| Compound | Symmetry | System | Theory | Volume [Å³/atom] | observed |
|---|---|---|---|---|---|
| GeTaS₂ | P6₃/mmc, hexagonal | - | r2SCAN | 19.5 | - |
| Ga₂In₂PdMg₅ | P4/mbm, tetragonal | - | r2SCAN | 20.7 | - |
| Pd₂AsTe | P6̄m2, hexagonal | - | mBEEF | 19.0 | - |
| Ag₂CaTeS₄ | Imma, orthorhombic | - | r2SCAN | 21.3 | - |
| NbW3Mo | Fmm2 | +3% uniaxial strain along [010] | r2SCAN | 16.4 | - |
| ZrZnCuTe₃ | C2/m, monoclinic | - | r2SCAN | 26.5 | - |
| Cr₂CuSrO₈ | P1̄, triclinic | - | r2SCAN+U | 12.5 | - |
| GaNaTe₂ | P4̄m2, tetragonal | ε_biax = +0.5% in the (001) plane | HSE06 | 34.5 | - |
| Ir₆WV | P6̄m2, hexagonal | - | r2SCAN | 14.1 | - |
| Co2Ni3Si10 | Immm | - | r2SCAN | 12.7 | - |
| Tl2PdF3Br | Amm2 | - | PBEsol | 21.7 | - |
| CaAlF5 | Immm | - | SevenNet-0 (machine-learned potential) | 13.8 | CaAlF5 (C2/c): volume 13.09 Å³/atom (diffraction) |
| CuDyOSe | P4/nmm, tetragonal | ε_biax = -1.5% in the (100) plane | MACE-MPA-0 (machine-learned potential) | 16.2 | - |
| AlPS₄ | I4̄, tetragonal | - | r2SCAN | 22.8 | AlPS4 (P222): volume 23.99 Å³/atom (diffraction) |
| SiTe₂ | P2₁/c, monoclinic | - | r2SCAN | 36.0 | - |
| Y₂Mo₁.₇₅Ti₀.₂₅O₇ | I4₁/a, tetragonal | randomly substituted solid solution | r2SCAN+U | 12.3 | - |